Simulation summary

| Compound | Symmetry | System | Functional | Remark | Theoretical smallest direct gap [eV] | measured |
|---|---|---|---|---|---|---|
| antifluorite beryllium carbide | - | biaxial ε∥ = -1.6%, (001) plane | GW (G₀W₀@PBE) | - | 5.229 | - |
| cristobalite-type boron phosphate | - | biaxial ε∥ = +1%, (100) plane | HSE06@PBE | - | 9.626 | - |
| rock-salt MgS | Fm-3m | (001) surface, 12.9 Å film | MS2 | - | 3.779 | - |
| MgZn2S3 | I-4m2 | - | DFT-PBEsol | - | 2.392 | - |
| silicon | - | - | rSCAN | - | 2.718 | smallest direct gap = 3.4 eV (300 K) |
| 2H-SnS2 | P-3m1 | - | PBE0@PBE | - | 3.253 | smallest direct gap = 2.88 eV (CdI2 type, single crystal, forbidden direct transitions, optical absorption) |
| wurtzite Si0.5Ge0.5 | - | (0001)-plane biaxial strain: -2.4%, cell clamped out of plane | GW (G₀W₀@PBE) | - | 1.500 | - |
| B1 strontia | - | - | B3LYP | - | 5.311 | smallest direct gap = 5.79 eV (NaCl type, single crystal, 2 K, direct gap at X point) |
| MgCdZn2O4 | P3m1 | +2% biaxial strain in the (11-20) plane | r²SCAN0 | - | 2.929 | - |
| gallium(III) phosphide | - | at 1 GPa | DFT-PBE | - | 1.990 | GaP (zincblende, F-43m) at ambient pressure: smallest direct gap = 2.78 eV (300 K, at zone centre) |
| AgAuS | Cmcm | - | PBEsol0 | - | 1.641 | - |
| rock-salt KCl | Fm-3m | at 8 GPa | PBE0@PBE | - | 8.336 | KCl (Fm-3m) at ambient pressure: band gap = 8.7 eV |
| Sr2H2ClBr | P4mm | +4.5% shear strain between [110] and [001] | GW (G₀W₀@PBE) | - | 5.896 | - |
| Rb2SiBrI5 | I4mm | (100)-oriented surface, film 15.8 angstroms in thickness | DFT-PBEsol | - | 0.316 | - |
| AsSbSe2Te | - | sheet, two layers, parallel, Se over Se | HSE03 | - | 0.829 | - |
| InAl7N8 | P3m1 | +2% biaxial strain in the (10-10) plane | revPBE | - | 1.374 | - |
| ceria (cerium dioxide) | Fm-3m | ε_[111] = +1%, uniaxial | LAK | - | 2.225 | unstrained CeO2 (cubic fluorite, Fm-3m): smallest direct gap = 3.27 eV (powder, UV-vis absorption) |
| Cu2InGaS4 | I-4 | - | DFT-PBEsol | - | 0.434 | - |
| β-magnesium silicide | - | uniaxial [111] strain of +3%, laterally clamped | mBJ | - | 2.076 | unstrained Mg2Si (Fm-3m): smallest direct gap = 2.17 eV |
| CaAl2Si2-type BaMg2As2 | P-3m1 | - | HSEsol | - | 2.205 | - |
| ordered PbS0.5Se0.5 | - | 2D form, both in-plane lattice constants changed by +2% | DFT-HSE06 | - | 1.948 | - |
| zinc-blende aluminium phosphide | F-43m | - | GW (G₀W₀@PBE) | - | 4.203 | smallest direct gap = 3.63 eV (zincblende, at zone centre, extrapolated to 0 K) |
| CdPTe3 | C2/m | biaxial ε∥ = +3.6%, (001) plane | DFT (LDA) | doubtful: the gap is so narrow that the bands may be crossed or inverted | 0.585 | - |
| KBe2BO3F2 | R-3c | +2.4% uniaxial strain along [0001], other dimensions held | DFT-PBEsol | - | 6.039 | unstrained KBe2BO3F2 (R32): optical gap = 8.43 eV (UV absorption edge) |
| GaAlTeO6 | P-42_1m | - | HSE06@PBE | - | 3.002 | - |
| ordered Sn0.0625Ge0.0625Si0.875 | P-42m | - | DFT-PBE | - | 0.317 | - |
| rhombohedral germanium monoselenide | - | 2D form, layer count 1 | DFT-HSE06 | - | 3.254 | GeSe (Pnma): smallest direct gap = 1.52 eV (nanostructure, 4 layers, diffuse reflectance) |
| cubic lithium sulphide | - | biaxial ε∥ = -2.4%, (111) plane | HSE06@PBE | - | 5.518 | - |
| inverse perovskite lithium barium fluoride | - | - | PBE0@PBE | - | 9.684 | band gap = 9.8 eV |
| bulk Janus 3R-MoSSe | - | - | HSE06@PBE | - | 2.143 | - |
| Ga2TeSe | - | sheet, two layers, parallel, Se over a hollow | HSE06@PBE | - | 1.581 | - |
| ordered In0.5Ga0.5S | R3m | using the InGaSe2 cell parameters | HSE06@PBE | - | 1.094 | - |